Computed values

crystal, space group, lab value, theory, result
tetragonal CdInGaTe₄, I4̄, -, LDA, elastic-constant Debye temperature TD 184.3 K
pyrite-type platinum diantimonide, Pa3̄, volume 22.28 Å³/atom (diffraction), PBEsol, cell volume per atom 22.5 Å³/atom
Mg2CdZnO4, Pm, -, PBEsol, polycrystalline shear modulus in the Voigt-Reuss-Hill approximation 34.63 GPa; polycrystalline Young's modulus (Hill) 94.85 GPa; ν_VRH 0.369
tetragonal CsRh₂AsP, I4mm, -, PBE, density 6.25 g cm⁻³; ΔE vs. competing phases -7 meV/atom; cohesive energy 4.43 eV per atom; total density of states (TDOS) at EF 0.31 per eV per atom